Calculated properties

Compound; Symmetry; System; Method; Remark; Result; measured
alpha-Sn; -; -; r2SCAN; without LO-TO splitting; maximum zone-center phonon frequency (no LO-TO splitting) 189 cm-1; Sn (diamond cubic (alpha-Sn), Fd-3m): highest zone-centre phonon = 198 cm⁻¹ (film, 300 K, Raman spectroscopy)
AsCl7; P21/m; -; r2SCAN+D4; -; formation enthalpy -0.49 eV/atom; -
rock-salt ScS; -; +3% biaxial strain in (111), no Poisson relaxation; PBEsol; -; "DOS within ~0.2 eV of E_F 0.544 states/eV per atom; average band velocity magnitude at E_F 7.030 10⁵ m/s; Drude plasma energy ħω_p averaged over directions 6.393 eV; in-plane Drude plasma frequency 6.380 eV; unscreened plasma frequency along c 6.418 eV; direction-averaged resistivity scaling figure of merit (ρ_0λ) 9.019 10⁻¹⁶ Ω m²"; -
BeB2C2; No. 156; -; r2SCAN; -; theoretical VBM–CBM gap 0.00 eV; -
SbPS4; No. 5; -; HSE06; -; theoretical min. direct gap 2.39 eV; -
ordered PtSe0.5S0.5; No. 115; temperature: 300, doping: 20; scattering in proportion to the density of states in r2SCAN with spin-orbit coupling; -; "n-type Seebeck coefficient S (n = 10²⁰ cm⁻³, T = 300 K, scattering rate ∝ DOS) -90 μV K⁻¹; Seebeck coefficient at room temperature and a hole concentration of 10²⁰ cm⁻³ (scattering rate proportional to the DOS) 64 μV K⁻¹"; -
Ag2CuRh; No. 65; -; revTPSS; doubtful: it includes the strain energy of another functional's geometry; mixing energy relative to RhCu3 and RhAg3 in the Cmmm structure 73.97 meV/atom; -
TaMnBa2O6; No. 139; -; r2SCAN; -; formation enthalpy -3.02 eV/atom; -
LuCu3ZnS4; Pmc21; -; HSE06; -; theoretical VBM–CBM gap 2.00 eV; -
NiAs-type ScTe; P63/mmc; -; PW91; -; Θ_D (elastic) 273.5 K; -
KNbO2(OH)2; Ama2; -; r2SCAN; -; volume per atom 10.9 Å3/atom; -
TaIn3Se4; No. 217; -; r2SCAN+rVV10; -; "D_calc 5.93 g/cm3; E_compound − E_competing phases 168 meV/atom; cohesive energy per atom 3.92 eV/atom"; -